monoclinic AuPTe (Cm, No. 8), +1.2% strain applied along the [010] axis / DFT (PBEsol) (remark: doubtful: the k-mesh, or the interpolation on it, may be too coarse) / electronic density of states near the Fermi level (within about 0.2 eV): 0.304 states/eV per atom
tetragonal NiGeSe2 (P4/nmm, No. 129) / HSE06 hybrid DFT / electronic density of states near the Fermi level (within about 0.2 eV): 0.115 states/eV per atom
tetragonal AlGa2PBi2 (I-4m2, No. 119) / HSE06 hybrid DFT / electronic density of states near the Fermi level (within about 0.2 eV): 0.008 states/eV per atom
trigonal ReWSe2Te2 (P3m1, No. 156) / DFT-LDA / electronic density of states near the Fermi level (within about 0.2 eV): 0.638 states/eV per atom / maximum spin magnetic moment on a single atom: 0.000 Bohr magnetons
B20-type MnGe, tetrahedral magnetic structure / DFT (PBEsol) / electronic density of states near the Fermi level (within about 0.2 eV): 1.013 states/eV per atom / maximum spin magnetic moment on a single atom: 1.161 Bohr magnetons / energy relative to the ferromagnetically initialized state: 71.50 meV per Mn atom [measured: MnGe (B20 cubic, P213): ordered moment = 1.83 μB (for Mn, 10 K, neutron powder diffraction)]
tetragonal TiMoCN (P4mm, No. 99), in the unit cell of TiNbCN / r2SCAN meta-GGA / electronic density of states near the Fermi level (within about 0.2 eV): 0.591 states/eV per atom
orthorhombic TiVB4 (Immm, No. 71) / r2SCAN+SOC / electronic density of states near the Fermi level (within about 0.2 eV): 0.298 states/eV per atom
tetragonal PbNb2GaSb2 (P-4m2, No. 115) / DFT (PBEsol) / electronic density of states near the Fermi level (within about 0.2 eV): 0.392 states/eV per atom / isotropic shear modulus μ (Hill approximation): 79.03 GPa / E_VRH: 194.8 GPa / elastic stiffness coefficient c11: 196.5 GPa / elastic stiffness coefficient c12: 100.5 GPa / elastic stiffness coefficient c13: 60.24 GPa
tetragonal TaAu3Zn2 (P4/mmm, No. 123), in the unit cell of TaCu3Zn2 / DFT-LDA / electronic density of states near the Fermi level (within about 0.2 eV): 0.335 states/eV per atom
AuIn3Bi3 (I4mm) / vdW-DF2 (remark: doubtful) / electronic density of states near the Fermi level (within about 0.2 eV): 0.473 states/eV per atom
Zr2Ta2WC5 (C2/m), (100) surface, 4.6 Å film / r2SCAN meta-GGA / electronic density of states near the Fermi level (within about 0.2 eV): 0.492 states/eV per atom
trigonal Au3CuIn2 (P3m1, No. 156) / v2-sregTM / electronic density of states near the Fermi level (within about 0.2 eV): 0.327 states/eV per atom